Simulation summary

HSE run on Li5FeN3 (Cc) finished: calculated electronic band gap = 0.72 eV
r²SCAN run on ordered Rh₂BiSb₀.₅As₀.₅ (Pm) finished: volume = 19.3 Å³/atom
GGA-PBE run on zinc-blende cadmium(II) telluride (F-43m), at 3 GPa (remark: doubtful) finished: mean high-frequency relative permittivity = 8.841, static refractive index n(0) averaged over directions = 2.973 [experimental value: CdTe (F-43m) at ambient pressure: electronic permittivity 7.194, refractive index 2.6724 (at 10000 nm, 300 K)]
GGA-PBEsol run on intermetallic AgMo₃ (Pm-3m) finished: elastic stiffness c44 = 162.1 GPa, νH = 0.325, longitudinal sound velocity vl (polycrystalline) = 5.917 km/s, shear sound speed (polycrystalline) = 3.014 km/s, elastic Debye temperature θD = 404.2 K